DFT results

According to DFT-r2SCAN, Te₄V₅ [C2/m] (remark: may be too low, without LO-TO splitting) has a frequency of the highest phonon mode of 284 cm-1.
At the DFT-r2SCAN level, the (001) surface of Mn5SiB2 [I4/mcm] shows a surface energy σ of 2.12 J m⁻².
According to r2SCAN+rVV10, Ba₅IrSb₂ [Pnma] has a nearest-neighbour Ba–Ir distance of 2.97 Å and a nearest-neighbour Ba–Sb distance of 3.50 Å.
According to DFT-r2SCAN, Cr₃MoPd₁₂ [P4/mmm] has a ⟨V_Bader⟩(Mo) of 13.3 Å³, a ⟨V_Bader⟩(Cr) of 10.9 Å³ and a ⟨V_Bader⟩(Pd) of 15.9 Å³.
At the r2SCAN+rVV10 level, I₁₀OsTb₆ [P1̄] (at a temperature of 300 K) shows an upper cut-off frequency enclosing 50% of the integrated spectral thermal conductivity κ(ω) for 100 nm grains of 23 cm-1 and an upper cut-off frequency enclosing 90% of the integrated spectral thermal conductivity κ(ω) for 100 nm grains of 69 cm-1.
At the DFT-r2SCAN level, PtSmSn [Pnma] shows a DOS at E_F with SOC of 0.51 per eV per atom.
According to r2SCAN+rVV10, Pm-3m LaSn3(110) on R3m MoS2(0001) has a shortest distance across the interface of 3.00 Å and an interfacial dipole shift of -1.39 eV.
According to r2SCAN + SOC, AgNbO₆Te [P3̄1c] (remark: The undoped crystal's own electrons and holes change the coefficient by 10 μV/K or more up to 10¹⁸ per cm³ at 600 K and up to 10¹⁹ at 900 K, and the second set's often at heavier doping and lower temperature too. Those values, of which some even have their sign reversed, hang on the gap, and on giving electrons and holes the same relaxation time. r2SCAN usually makes a gap too narrow. HSE06 gives these bands a gap of 1.99 eV) has an undoped electrical conductivity over relaxation time at 600 K of 0.0034 ×10¹⁸ per Ω m s and an undoped electrical conductivity over relaxation time at 900 K of 0.094 ×10¹⁸ per Ω m s.
According to r2SCAN+rVV10, Br₆KLiNp [P3̄1c] has an electron band mass of 47.00 m_0.
According to DFT-r2SCAN, Ge₂La₂Pt [C2/m] has a d_NN(Ge–Ge) of 2.51 Å, a nearest-neighbour Pt–Ge distance of 2.55 Å, a nearest-neighbour La–Pt distance of 3.05 Å and a nearest-neighbour La–Ge distance of 3.12 Å.
According to r2SCAN+rVV10, P63mc CdS(10-10) on Amm2 BaTiO3(100) has a separation work of 0.73 J m⁻², a shortest distance across the interface of 2.21 Å and an interfacial dipole shift of 0.85 eV.
At the r2SCAN+rVV10 with dielectric-dependent hybrid r2SCAN band edges level, the silver aluminum sulfide (103)/copper gallium diselenide (103) heterojunction (remark: not checked against measurements) shows a hole barrier from AgAlS₂ into CuGaSe₂ of -1.63 eV and an electron barrier from CuGaSe₂ into AgAlS₂ of 0.85 eV.
According to DFT-r2SCAN, As₂Ca₂Ge [Cmc2₁] has an electron band mass of 0.34 m_0.
At the r2SCAN+rVV10 level, Pm-3m CoAl(110) on Pnma Cr3C2(001) shows a separation work of 4.27 J m⁻², a shortest distance across the interface of 2.04 Å and a Φ(CoAl) − Φ(Cr₃C₂) of 0.232 eV.
At the rev-vdW-DF2 level, MoO3 [Cmcm] (-1% uniaxial strain along [010]) shows a strain energy per atom of 0.288 meV/atom and a longitudinal stress in uniaxial tension (+) or compression (−) of -0.279 GPa.
At the DFT-r2SCAN level, AsAuPb [R3m] (remark: doubtful) shows an ε_∞ (isotropic average) of 14.43 and a direction-averaged n(0) of 3.798.
According to HSE06 + SOC, hole transport in Bi₂MgTe₄ [R3̄m] has a highest power factor normalised by the relaxation time at 300 K with a Seebeck coefficient of magnitude no less than 100 microvolts per K of 3.6 ×10¹⁰ W/(m K² s).
At the DFT-r2SCAN level, CaLi₂NpSe₄ [P2/m] shows a size of the spin moment per neptunium atom with spin-orbit interaction included of 2.89 Bohr magnetons.
According to DFT-HSE06, Va_In–S_P in zinc-blende InP [F4̄3m] (remark: S_P–v_In can rearrange into a lower defect; shallow levels aren't counted) has a lowest stable charge state q_min of -2 e.
At the HSE06+D3 level, α-CF4 [C2/c] shows a mean atomic volume of 13.4 Å^3/atom. Experimentally, it has a volume of 13.32 Å³/atom (diffraction).
According to r2SCAN+rVV10, AlInN₂(010) [wurtzite (10-10)] grown on BaAu₂P₄(001) has a shortest distance across the interface of 1.75 Å.
According to DFT-r2SCAN, ZrCr2CP [Cmcm] has a mean atomic volume of 12.7 Å^3/atom.
At the DFT-r2SCAN level, YMg4Ag5 [P4/mmm] shows an interband contribution to ε_2 at 3 eV of 5.3 and an interband contribution to ε_2 at 5 eV of 3.2.
At the DFT-r2SCAN level, C₄KN₃ [P1̄] shows a r²SCAN energy gap without spin-orbit interaction of 4.18 eV.